{"compound": "Mg2P2Se6", "space_group": "R-3", "system": "Br on Se's site", "method": "r2SCAN+rVV10 with HSE06 band edges", "(0/1+) CTL above the VBM [eV]": 1.25, "(0/1+) CTL below the CBM [eV]": 1.75, "(1−/0) CTL above the VBM [eV]": 1.58, "(1−/0) CTL below the CBM [eV]": 1.42}
{"compound": "tetragonal Ti5TaRu4", "space_group": "P4/mmm, No. 123", "method": "r2SCAN", "avg. Bader vol. (Ti) [Å3]": 9.6, "avg. Bader vol. (Ta) [Å3]": 22.1, "avg. Bader vol. (Ru) [Å3]": 20.0}
{"compound": "C4H7AgN2O3", "space_group": "C2221", "method": "r2SCAN+rVV10", "mean atomic volume [Å^3/atom]": 8.9, "experimental value": "volume 9.43 Å³/atom (296 K, diffraction)"}
{"compound": "triclinic Cs7NbIn3As5", "space_group": "P-1, No. 2", "method": "r2SCAN+rVV10", "formation energy [eV per atom]": -0.64}
{"compound": "BaLaF5", "space_group": "C2/c", "method": "r2SCAN", "electron effective mass along a direction 4° from [001] [m_0]": 18}
{"compound": "corundum-type In2O3", "system": "substitutional C on the O site", "method": "r2SCAN with HSE06 band edges", "remark": "further charges may be stable", "(3+/4+) CTL above the VBM [eV]": 1.96, "(2+/3+) CTL above the VBM [eV]": 2.51}
{"compound": "tetragonal MoNb2W3", "space_group": "P4/mmm, No. 123", "method": "PBEsol", "mean atomic volume [Å^3/atom]": 16.2}
{"compound": "tetragonal ZrTiFe2Ir2Ga2", "space_group": "P-4m2, No. 115", "method": "PET-OMat-S (machine-learned potential)", "VRH shear modulus G [GPa]": 90.64, "Young's modulus (Voigt–Reuss–Hill average) [GPa]": 235.0, "stiffness matrix element C11 [GPa]": 315.9, "stiffness matrix element C12 [GPa]": 120.8, "stiffness matrix element C13 [GPa]": 140.0, "stiffness matrix element C33 [GPa]": 298.0}
{"compound": "tetragonal Sc3TiRu4", "space_group": "P4/mmm, No. 123", "method": "r2SCAN", "unscreened free-carrier plasma energy ħω_p [eV]": 6.35, "lowest bare plasma energy over all polarisations [eV]": 5.89, "position of the lowest plasmon resonance [eV]": 11.16, "solar absorptance of an opaque sample [%]": 42, "light transmittance τv of a 10 nm layer [%]": 24, "hyperbolic window width [eV]": 0.00}
{"compound": "monoclinic Ga3AsSe3", "space_group": "Cm, No. 8", "method": "r2SCAN+rVV10", "mean vibrational wavenumber of the Ga sublattice [cm-1]": 176, "mean vibrational wavenumber of the As sublattice [cm-1]": 191, "mean vibrational wavenumber of the Se sublattice [cm-1]": 148}
{"compound": "orthorhombic CdBeTe2", "space_group": "Pna21, No. 33", "method": "r2SCAN+rVV10", "calculated electronic band gap [eV]": 2.30}
{"compound": "triclinic Ni8RuPt2", "space_group": "P-1, No. 2", "method": "r2SCAN", "plasma frequency [eV]": 4.35, "root mean square (RMS) electron velocity on the Fermi surface [×10⁵ m/s]": 2.98, "bulk resistivity × electron mean free path [×10⁻¹⁶ Ω m²]": 10.1, "smallest intraband plasma frequency [eV]": 4.20, "largest principal plasma frequency [eV]": 4.52, "resistivity–mean free path product along the best axis [×10⁻¹⁶ Ω m²]": 9.42}
{"compound": "TaMoMn4Al2", "space_group": "P4/mmm", "method": "r2SCAN", "net magnetic moment μ [μ_B/atom]": 1.29}
{"compound": "orthorhombic MgCoNi", "space_group": "Imma, No. 74", "method": "r2SCAN", "modulus of elasticity in shear [GPa]": 62.7, "elastic modulus [GPa]": 162, "Poisson ratio (ν)": 0.29, "theoretical density [g/cm^3]": 5.96, "inverse volume compressibility [GPa]": 128, "universal anisotropic index": 0.31}
{"compound": "hexagonal TiTaGeC", "space_group": "P63mc, No. 186", "method": "r2SCAN", "unscreened free-carrier plasma energy ħω_p [eV]": 5.29, "lowest bare plasma energy over all polarisations [eV]": 4.12, "position of the lowest plasmon resonance [eV]": 21.04, "solar absorptance of an opaque sample [%]": 43, "light transmittance τv of a 10 nm layer [%]": 29, "hyperbolic window width [eV]": 0.00}
{"compound": "triclinic C18H8B2N4S4", "space_group": "P-1, No. 2", "method": "r2SCAN+rVV10 shifted to the HSE06 gap", "n∞": 2.10, "electronic part of the relative permittivity (εel)": 4.41, "double refraction at long wavelengths": 0.466, "Δn(589 nm)": 1.407, "direct absorption edge (α = 1 μm⁻¹) [eV]": 1.75, "calculated blueshift of the absorption onset from the bandgap [eV]": 0.15}